| compound | symmetry | system | theory | remark | result | observed |
|---|---|---|---|---|---|---|
| monoclinic ytterbium orthotantalate | C2/c | - | r²SCAN | - | density 9.74 g/cm³; energy above competing phases -55 meV/atom; cohesive energy 6.92 eV/atom | - |
| triclinic chromium thiochloride | P1 | - | GGA-PBE | - | density 3.23 g/cm³; energy above competing phases 36 meV/atom; cohesive energy 3.77 eV/atom | - |
| rhombohedral Ti3 W5 | R32 | - | r²SCAN | - | volume 16.2 Å³/atom | - |
| Rb2Y2SnS6 | P-31m | - | HSE | - | calculated least direct gap 2.54 eV | - |
| trigonal Hf1 K2 Se3 | P-31m | - | r²SCAN+rVV10 | - | density 4.83 g/cm³; energy above competing phases 25 meV/atom; cohesive energy 4.32 eV/atom | - |
| hexagonal lanthanum tribromide | P6_3/m | - | RPBE | - | elastic constant C33 46.62 GPa; elastic constant C44 17.21 GPa; Poisson's ratio (Hill average) 0.295; longitudinal speed of sound in a polycrystal 2.816 km/s; transverse speed of sound in a polycrystal 1.519 km/s; elastic Debye temperature 155.7 K | - |
| rhombohedral S2 Sc1 Y1 | R-3m | - | anisotropic Eliashberg theory in r²SCAN | - | superconducting temperature by anisotropic Eliashberg theory in r2SCAN 6.4 K | - |
| chalcopyrite-type CuPN2 | - | - | r²SCAN+rVV10 | - | formation energy -0.33 eV/atom | - |
| orthorhombic Ca1 Cu1 Lu1 S3 | Cmcm | - | DD-r²SCANH with spin-orbit coupling | - | calculated band gap 2.50 eV | - |
| hexagonal hafnium diboride | - | - | PET-OMAD-S (machine-learned potential) | - | elastic constant C44 221.1 GPa; Poisson's ratio (Hill average) 0.148; longitudinal speed of sound in a polycrystal 6.656 km/s; transverse speed of sound in a polycrystal 4.279 km/s; elastic Debye temperature 654.6 K | Poisson's ratio 0.12 (polycrystal), Debye temperature 499 K (calorimetric, low temperature, acoustic modes only convention, low-temperature heat capacity) |
| hexagonal Hg1 O2 Sr1 | P6_3/mmc | - | HSE | without LO-TO splitting | highest zone-center phonon 732 cm-1 | - |
| cubic palladium ditelluride | Pa-3 | (111) facet, 11.4 Å slab | r²SCAN | - | work function 5.14 eV | - |
| YGaN2 | I-42d | - | PET-OMAD-S (machine-learned potential) | - | volume 13.1 Å³/atom | - |
| hexagonal trisodium antimonide | - | - | PET-OMAD-S (machine-learned potential) | - | volume 28.9 Å³/atom | volume 29.48 Å³/atom (diffraction) |
| monoclinic Cr1 O5 V2 | Cc | - | r²SCAN+U | - | density 4.78 g/cm³; energy above competing phases -7 meV/atom | - |
| orthorhombic Ca1 Cu1 O6 Pt2 | Cmmm | double counting: following, kelvin: 600 | PBEsol+DMFT at 600 K | - | magnetic ions' share of the states at the poorer edge of the gap by DMFT, taken as 0 if there is no gap or a wide band sets it 6 % | - |
| monoclinic Fe1 Nb2 O8 Sc1 | P2/c | - | r²SCAN+U | - | magnetic moment 0.00 μB/atom | - |
| cubic O6 Pa1 Sr2 Y1 | Fm-3m | - | r²SCAN | - | magnetic moment 0.00 μB/atom | - |
| ZrCoAs | F-43m | - | LDA | without LO-TO splitting | highest zone-center phonon 263 cm-1 | - |
| Zr2CuAs2 | P63/mmc | - | GGA-PBEsol | - | magnetic moment 0.00 μB/atom | - |
| cubic Au1 H1 Li3 | Pm-3m | - | anisotropic Eliashberg theory in PBEsol | - | superconducting temperature by anisotropic Eliashberg theory 1.0 K | - |
| CdCN2 | R-3m | - | r²SCAN+rVV10 | without LO-TO splitting | highest zone-center phonon 2045 cm-1 | - |
| tetragonal Sn1 Ti1 Y1 | P4/nmm | - | r²SCAN | - | bulk modulus 81 GPa | - |
| rock salt calcium monosulfide | - | - | WC | - | calculated band gap 2.17 eV | band gap 4.4 eV |
| tetragonal In1 Zr1 | P4/nmm | in the ZrAg lattice | r²SCAN | - | density of states within about 0.2 eV of the Fermi level 1.221 states/eV per atom; mean Fermi velocity 2.974 10⁵ m/s | - |
| monoclinic Lu2 Mo1 O6 | C2/c | - | r²SCAN | - | formation energy -3.16 eV/atom | - |
| orthorhombic Ca5 Ga3 Zn3 | Amm2 | - | r²SCAN+rVV10 | - | volume 24.2 Å³/atom | - |
| orthorhombic Ba2 Cu3 Eu1 Mg3 | Amm2 | - | GGA-PBE | - | density 4.66 g/cm³; energy above competing phases 43 meV/atom; cohesive energy 2.38 eV/atom; states at Fermi level 0.85 per eV per atom | - |
| Hf2TiNbN4 | R3m | - | PET-OMAD-S (machine-learned potential) | - | volume 10.6 Å³/atom | - |
| Nb4W | Fmmm | - | isotropic Eliashberg theory in PBEsol | - | superconducting temperature by isotropic Eliashberg theory 7.3 K | - |
| cubic F3 Mg3 N1 | Pm-3m | (111) biaxial strain, ε = +1.2% | GW (G₀W₀@PBE) | - | calculated band gap 6.20 eV | - |
| pyrochlore dysprosium dititanate | - | - | r²SCAN, of the electrons alone, at long wavelengths | - | refractive index 2.329; birefringence 0.000 | - |